{"formula": "Na3Ni2O6Os", "sg": "#12", "xc": "r2SCAN+U", "minimum osmium–oxygen bond distance d_min [Å]": 1.98, "minimum nickel–oxygen bond distance d_min [Å]": 2.10, "minimum sodium–oxygen bond distance d_min [Å]": 2.32}
{"formula": "2H-tungsten disulphide", "case": "Mo at the W position neighboring a S vacancy defect", "xc": "HSE", "trap level E_t − E_v (0/−) [eV]": 0.87, "trap depth E_c − E_t (0/−) [eV]": 0.64}
{"formula": "AsCu2P3Si2", "sg": "#5", "xc": "r²SCAN", "CIELAB lightness L*": 49, "CIELAB a* (+ red, − green)": 14, "b* (CIELAB color)": -19, "C* value in CIELAB color space": 24}
{"formula": "AlBaCuPd", "sg": "#160", "xc": "r²SCAN", "width of the photon-energy range with hyperbolic dispersion [eV]": 0.00, "avg. Im ε_inter for λ from 800 to 2500 nm": 17}
{"formula": "Al8Mg3S10Sc2Te8", "sg": "#166", "xc": "DD-r2SCANH with spin-orbit coupling", "minimum direct energy gap less the fundamental gap with the dielectric-dependent hybrid DD-r²SCANH [eV]": 0.46}
{"formula": "tetragonal rutile stannic oxide", "xc": "r2SCAN with HSE06 band edges", "p-type pinning level above the valence band edge [eV]": 0.57, "n-type pinning energy below the conduction band minimum [eV]": -2.45}
{"formula": "NSc2ZnZr", "sg": "#123", "xc": "r²SCAN", "remark": "metallic, and in good metals electrons carry most of the heat", "K/μ": 1.31, "longitudinal sound velocity [km s⁻¹]": 7.06, "transverse elastic wave velocity v_t [km s⁻¹]": 4.34, "v_m [km s⁻¹]": 4.79, "Debye temperature θ_D [K]": 555, "κ_min [W/m-K]": 1.3}
{"formula": "NiTi4S8", "sg": "C2/m", "xc": "r²SCAN", "rms vibrational amplitude of S in the a direction at 298 K [Å]": 0.081, "rms displacement of S along the b axis at 298 K [Å]": 0.078, "S c-axis RMS displacement at 298 K [Å]": 0.079}
{"formula": "In2La", "sg": "#74", "xc": "r²SCAN", "remark": "metallic, and in good metals electrons carry most of the heat", "Wiedemann–Franz estimate of κ_e at room temperature [W/m-K]": 8.3, "K/μ": 1.76, "longitudinal sound velocity [km s⁻¹]": 3.75, "transverse elastic wave velocity v_t [km s⁻¹]": 2.13, "v_m [km s⁻¹]": 2.37, "Debye temperature θ_D [K]": 231, "κ_min [W/m-K]": 0.48}
{"formula": "FeSc3", "sg": "#71", "xc": "r²SCAN", "avg. Bader charge (Sc) [e]": 0.92, "avg. Bader charge (Fe) [e]": -2.75}
{"formula": "C15 Mg2Pr", "xc": "r²SCAN", "bulk modulus K [GPa]": 40}
{"formula": "TiMn2O6", "sg": "P-31m", "xc": "LDA (VWN)", "remark": "not the ground state", "largest on-site spin moment [μ_B]": 2.484}
{"formula": "Pd5PtTi6", "sg": "#65", "xc": "r²SCAN", "mean Bader basin volume V_Bader of Ti [Å³]": 10.6, "mean Bader basin volume V_Bader of Pd [Å³]": 19.8, "mean Bader basin volume V_Bader of Pt [Å³]": 22.5}
{"formula": "cadmium telluride (CdTe)", "sg": "#166", "xc": "r2SCAN+D3(BJ)", "atomic volume [A^3/atom]": 32.5, "lab value": "CdTe (F-43m): volume = 34.01 Å³/atom (diffraction)"}
{"formula": "BaGeZn", "sg": "#194", "case": "(11-20) facet, t_film = 4.4 Å", "xc": "r²SCAN", "calculated electronic band gap [eV]": 0.53}
{"formula": "Sc3Co2", "sg": "C2/m", "xc": "r²SCAN", "3d orbital population per Sc atom (occupied states)": 1.9, "Sc 3d-band center vs. E_F (occupied states) [eV]": -1.61, "3d orbital population per Co atom (occupied states)": 8.0, "Co 3d-band center vs. E_F (occupied states) [eV]": -1.80}
{"formula": "F4RbSc", "sg": "#63", "xc": "r²SCAN", "E_above_hull [meV atom⁻¹]": 19, "E_coh [eV atom⁻¹]": 5.26, "density [g/cm3]": 3.23}
{"formula": "scandium tantalate (ScTaO4)", "sg": "#30", "case": "Ta antisite on the Sc site", "xc": "HSE", "trap level E_t − E_v (−/2−) [eV]": 5.03, "trap depth E_c − E_t (−/2−) [eV]": 0.21}
{"formula": "BeSe2Zn", "sg": "#31", "xc": "TASK", "calculated electronic band gap [eV]": 3.78}
{"formula": "Cs6F12Nb", "sg": "#148", "xc": "r²SCAN", "magnetic moment per atom [μB/atom]": 0.05}
{"formula": "Mg3O4V", "sg": "#13", "xc": "r²SCAN", "mean-field critical temperature [K]": 726, "Weiss constant θ [K]": -759, "magnon bandwidth [meV]": 130, "speed of the fastest magnons [km s⁻¹]": 51, "lowest magnon propagation speed [km s⁻¹]": 2.5}
{"formula": "MgAu5As", "sg": "P4/mmm", "xc": "r²SCAN", "DOS at the Fermi level [per eV per atom]": 0.32}
{"formula": "R-3m Bi2Te2Se(0001) on R-3m GeSb2Te4(0001)", "xc": "r2SCAN+rVV10", "ideal work of separation (W_sep) [J m⁻²]": 0.321, "shortest interfacial contact distance [Å]": 3.89, "dipole-induced potential shift at the interface [eV]": 0.0114}
{"formula": "C10H8Br4CdN2", "sg": "#14", "xc": "r2SCAN+rVV10", "E_above_hull [meV atom⁻¹]": 299, "E_coh [eV atom⁻¹]": 4.62, "density [g/cm3]": 2.88}
{"formula": "AgBHg2Se4", "sg": "#82", "xc": "GW (G0W0@HSE06)", "calculated E_g^dir [eV]": 0.84, "QP renormalization factor Z_VBM": 0.75, "QP weight at the CBM": 0.78}
{"formula": "Ag2GeHgS4", "sg": "#121", "case": "-3% biaxial strain in (001), no Poisson relaxation", "xc": "GGA-PBEsol", "remark": "without LO-TO splitting", "highest optical phonon frequency at Γ [cm^-1]": 400}
{"formula": "Sr2LaTaN4", "sg": "Pmn21", "case": "electrons", "xc": "r2SCAN + SOC", "thermopower at 600 K for a doping level of 1e+18 cm⁻³ [μV/K]": -619, "thermopower at 600 K for a doping level of 1e+19 cm⁻³ [μV/K]": -421, "thermopower at 600 K for a doping level of 1e+20 cm⁻³ [μV/K]": -230, "thermopower at 600 K for a doping level of 1e+21 cm⁻³ [μV/K]": -74}
{"formula": "Ga3PdZr2", "sg": "#194", "xc": "r²SCAN", "shortest Ga–Ga distance [Å]": 2.59, "minimum palladium–gallium bond distance d_min [Å]": 2.61, "shortest Zr–Zr distance [Å]": 2.99}
{"formula": "amorphous silicon zinc zirconium oxide (Si0.64Zn0.23Zr0.13O1.77)", "xc": "r2SCAN+rVV10", "remark": "a learned potential made the glass", "harmonic phonon specific heat at 100 K [J/g·K]": 0.243, "harmonic phonon specific heat at 150 K [J/g·K]": 0.366, "harmonic phonon specific heat at 200 K [J/g·K]": 0.465, "harmonic phonon specific heat at 250 K [J/g·K]": 0.546, "harmonic phonon specific heat at room temperature [J/g·K]": 0.612, "harmonic phonon specific heat at 400 K [J/g·K]": 0.708}
{"formula": "C18H20CdN6O8", "sg": "#2", "xc": "r2SCAN+rVV10", "hole mass along the b-axis [m0]": 2.2, "effective mass of holes at 4° to the bc-plane normal [m0]": 43}
{"formula": "chalcopyrite zinc silicon arsenide", "case": "As antisite on the Si site, optimal growth conditions for forming the defect", "xc": "r2SCAN with HSE06 band edges", "formation energy with the Fermi level at midgap [eV]": 0.96}
{"formula": "GeLi2O4Rb2", "sg": "#2", "xc": "r²SCAN", "electron Fröhlich coupling constant": 3.32, "electron polaron stabilization energy [meV]": 135, "electron polaron mass [m0]": 0.90, "Frohlich coupling strength for holes": 11.9, "mean energy of the longitudinal polar phonons [meV]": 39}